Compound & Symmetry & System & Method & Remark & Result & lab value \\
\hline
rhombohedral Pb$_4$SnSe$_2$Te$_3$ & R$\bar{3}$m, no. 166 & - & PET-OMat-S (machine-learned potential) & - & ΔE$_f$ -0.44 eV/atom & - \\
orthorhombic In$_6$P$_4$SbAs & C222, no. 21 & - & evGW@r2SCAN & - & computed minimum direct energy gap 0.704 eV & - \\
monoclinic CsRb$_5$Br$_6$ & C2/m, no. 12 & - & r2SCAN+rVV10 & - & electron density-of-states effective mass 0.38 m_e; conduction-band effective DOS at 300 K 5.9e+18 per cm³; ΔE to next CB 1.64 eV; hole effective mass 3.6 m_e; hole density-of-states effective mass 7.0 m_e; valence-band effective DOS at 300 K 4.6e+20 per cm³ & - \\
hexagonal CrRh$_3$ & P6$_3$/mmc, no. 194 & - & r2SCAN & - & stiffness matrix element C$_{11}$ 419 GPa; stiffness matrix element C$_{12}$ 148 GPa; stiffness matrix element C$_{13}$ 133 GPa; stiffness matrix element C$_{33}$ 433 GPa; stiffness matrix element C$_{44}$ 78.0 GPa & - \\
orthorhombic molybdenum & Cccm, no. 66 & - & PBEsol & - & computed electronic band gap 0.00 eV & Mo (phase not stated): band gap = 0 eV (a metal, no gap) \\
tetragonal LaMgAuSi$_2$ & I$\bar{4}$m2, no. 119 & - & r2SCAN & - & bulk modulus K 92 GPa & - \\
rhombohedral K$_2$SrZn$_2$H$_8$ & R$\bar{3}$m, no. 166 & - & r2SCAN & - & computed E$_g$^dir 4.53 eV & - \\
orthorhombic LiSi$_2$N$_3$ & Cmc2$_1$, no. 36 & N-on-Si antisite, under the most favorable growth conditions for the defect & r2SCAN with HSE06 band edges & - & energy of formation for net charge +1 with the electron chemical potential at the VBM 7.07 eV; energy of formation for net charge 0 with the electron chemical potential at the VBM 8.86 eV; energy of formation for net charge -1 with the electron chemical potential at the VBM 10.97 eV; energy of formation for net charge -2 with the electron chemical potential at the VBM 14.88 eV; energy of formation for net charge -3 with the electron chemical potential at the VBM 19.05 eV & - \\
Ti2Pd3Au & P4mm & - & r2SCAN & - & CIE L* 76; a* -1; CIE 1976 b* coordinate -1; C* 2 & - \\
Ba3AlO5 & I4/mcm & - & r2SCAN & - & ω$_p$ 1.43 eV; root-mean-square Fermi velocity 1.57 ×10⁵ m/s; product of resistivity and mean free path 42.0 ×10⁻¹⁶ Ω m²; lowest free-carrier plasma energy 0.89 eV; largest principal plasma frequency 1.63 eV; product of bulk resistivity and mean free path (ρ$_{0λ}$) along the optimal axis 34.2 ×10⁻¹⁶ Ω m² & - \\
NiAl (111) on SrN$_2$O$_6$ (111) & - & - & r2SCAN+rVV10 & this method failed a lab check: work of separation & ideal work of separation (W$_{sep}$) 1.10 J/m² & - \\
orthorhombic magnesium selenate & Cmcm, no. 63 & vacancy on the O sublattice, Wyckoff position 8f (0, 0.24, 0.04) & r2SCAN with HSE06 band edges & further charges may be stable & N$_{unpaired}$ (q = +1) 1; N$_{unpaired}$ (q = 0) 0.00 & - \\
tetragonal BaSr$_3$Bi$_2$O & I4mm, no. 107 & - & r2SCAN + spin-orbit coupling & The undoped crystal's own electrons and holes change the coefficient by 10 μV/K or more up to 10¹⁹ per cm³ at 900 K, and the second set's often at heavier doping and lower temperature too. Those values hang on the gap, and on giving electrons and holes the same relaxation time. r2SCAN usually makes a gap too narrow. HSE06 gives these bands a gap of 0.68 eV & thermoelectric power of the undoped crystal at 300 K 51 μV/K; thermoelectric power of the undoped crystal at 600 K 18 μV/K; thermoelectric power of the undoped crystal at 900 K 0 μV/K & - \\
tetragonal CoHf$_2$N$_2$ & I4/mmm, no. 139 & - & r2SCAN & - & maximum local moment m$_{max}$ 1.02 μ_B; saturation magnetisation μ_0M_s 0.16 T; absolute spin polarisation at the Fermi level 80 %; ferromagnetic stabilization energy relative to the lowest competing magnetic order 18 meV per magnetic atom & - \\
tetragonal zinc manganese oxide & I4$_1$/amd, no. 141 & - & vdW-DF2 & - & spin moment of manganese 3.13 μ_B & - \\
orthorhombic NbPdGeSi & Pmn2$_1$, no. 31 & - & r2SCAN & - & frequency of the lowest Γ-point optical mode (negative values denote imaginary frequencies) 92.34 1/cm & - \\
tetragonal TaFeRh$_2$ & P4/mmm, no. 123 & - & r2SCAN & - & Ta 5d PDOS at E$_F$ (states/eV/Ta atom) 0.29; Fe 3d PDOS at E$_F$ (states/eV/Fe atom) 0.65; Rh 4d PDOS at E$_F$ (states/eV/Rh atom) 0.23 & - \\
huntite-type dysprosium aluminoborate & - & - & r2SCAN & without LO-TO splitting & highest optical phonon frequency at Γ 1351 1/cm & - \\
rhombohedral ordered In$_{0.5}$Ga$_{0.5}$Se & R3m, no. 160 & - & r2SCAN+rVV10 with independent particles and HSE06's gap & - & spread in the absorption edge across light polarizations 0.99 eV; electronic contribution to the relative permittivity at the independent-particle level 7.52; photovoltaic efficiency limit for an absorber thickness of 500 nm 25.8 %; α(589 nm) 1.97 per μm & - \\
triclinic Ag$_2$PbZrCl$_8$ & P$\bar{1}$, no. 2 & - & r2SCAN+rVV10 & - & 3p-projected electron count per Cl site in the occupied bands 5.4; band center ε_3p − E$_{VBM}$ of occupied Cl states -2.89 eV & - \\
triclinic Na$_5$H$_{29}$I$_2$O$_{24}$ & P$\bar{1}$, no. 2 & - & r2SCAN+rVV10 & - & hydrostatic pressure coefficient of the energy gap -67.3 meV/GPa; computed volumetric deformation potential of the energy gap 1.41 eV; computed hydrostatic deformation potential of the lowest direct gap (dE/d ln V) 1.44 eV; bulk modulus 20.9 GPa & - \\
C15H13N3O2 & P-1 & - & r2SCAN+rVV10 & - & hole mass 5° off the a-axis 15 m_e; effective mass of holes at 9° to the b-axis 35 m_e & - \\
orthorhombic Be$_2$ZnH$_6$ & Ibam, no. 72 & - & r2SCAN & - & VB1–VB2 splitting 0.14 eV & - \\
monoclinic Rb$_2$BiPuS$_4$ & P2/m, no. 10 & - & r2SCAN+rVV10 & - & 5f-projected electron count per Pu site in the occupied bands 5.3; band center ε_5f − E$_{VBM}$ of occupied Pu states -0.51 eV; 3p-projected electron count per S site in the occupied bands 4.8; band center ε_3p − E$_{VBM}$ of occupied S states -2.67 eV & - \\
tetragonal Li$_3$AgO$_3$ & P4$_2$/mnm, no. 136 & - & r2SCAN & - & computed electronic band gap 1.66 eV & - \\
Cd2ZnTe2Se & P3m1 & temperature: 300 & r2SCAN+rVV10 & - & r2SCAN Boltzmann-transport lattice thermal conductivity κ$_l$ along the best-conducting direction at 300 K 4.19 W/m-K; average LTC at 300 K excluding isotope scattering, from r2SCAN Boltzmann transport calculations 3.96 W/m-K; four-phonon scattering fraction for heat-carrying modes at 300 K from the Boltzmann transport equation with r2SCAN 24.6 %; phonon MFP at 50% of cumulative κ$_L$ at 300 K from the Boltzmann transport equation with r2SCAN 82.0 nm; r2SCAN phonon thermal conductivity in the a direction at 300 K from Boltzmann transport theory 4.19 W/m-K; lattice contribution to the thermal conductivity along b at 300 K (Boltzmann transport, r2SCAN meta-GGA) 4.19 W/m-K & - \\
(001)-oriented stannite-type Cu$_2$FeGeSe$_4$ surface & - & terminated by half a plane of Cu, with 2 Se beneath & r2SCAN & - & magnetization integrated within the sphere around each topmost Fe atom 3.31 μ_B & - \\
Cu5S2Cl3 & P3m1 & - & r2SCAN & - & total magnetic moment per atom 0.00 μ_B/atom & - \\
monoclinic YScAl$_2$N$_4$ & C2/m, no. 12 & - & HSE06 & - & computed electronic band gap 1.87 eV & - \\
monoclinic Cu$_2$MgSiSeS$_3$ & Cm, no. 8 & temperature: 300 K & r2SCAN & - & median mean free path of heat carriers 140 nm; median group velocity v$_g$ of the heat carriers 2.7 km/s; κ-weighted median phonon relaxation time 40 ps & - \\
layered LiCoO2 & R-3m & temperature: 300 & r2SCAN & - & c-axis lattice thermal conductivity at 300 K from the Boltzmann transport equation with r2SCAN 8.28 W/m-K & thermal conductivity = 4 W/(m K) (polycrystal, 280 K, steady-state) \\
langasite-type Sr$_3$Al$_3$TaSi$_2$O$_{14}$ & - & - & r2SCAN & - & computed E$_g$^dir 5.34 eV; computed SOC-corrected band gap 5.23 eV & - \\